rock salt SrTe by HSE06, corrected for spin-orbit coupling => calculated bandgap energy 2.2 eV [measured: smallest direct gap = 3.6 eV (optical spectroscopy)]
SrTi(BO3)2 in R-3 by HSE06 => calculated bandgap energy 4.8 eV
Hf2Pd2Zn3 in No. 12 by r²SCAN => calculated bandgap energy 0.0 eV
Ag2TcCl4F2 in No. 12 by HSE06 => calculated bandgap energy 2.7 eV
PbMgMnBr6 in No. 163 by HSE06 => calculated bandgap energy 4.0 eV
Zr2AgIn2 in No. 12 by r²SCAN => calculated bandgap energy 0.0 eV
Mg2NiAu3 in No. 166 by TM => calculated bandgap energy 0.0 eV
TiRh2Al in No. 139, (100) slab, 8.2 Å thick by HISS => calculated bandgap energy 0.0 eV
Ca5AgCl12 in No. 12 by HSE06 => calculated bandgap energy 1.6 eV
KCuH2 in No. 12, +3% uniaxial strain parallel to [001] by RS-DDH => calculated bandgap energy 2.9 eV
MgGeN2 in No. 122 by HSE06 => calculated bandgap energy 4.0 eV [measured: MgGeN2 (Pna21): band gap = 4.28 eV (film, optical transmittance)]
Pb7C2 in No. 166 by r²SCAN => calculated bandgap energy 0.0 eV
NaMoO3F in No. 11 by HSE06@PBE => calculated bandgap energy 5.1 eV
ordered HgAs1.25P0.75 in No. 1 by HSE06 => calculated bandgap energy 1.3 eV
Pb2HfNbO6 in I4mm by HSE06 => calculated bandgap energy 0.0 eV
As2Te5 in C2/m by HSE06+D3(BJ) => calculated bandgap energy 0.0 eV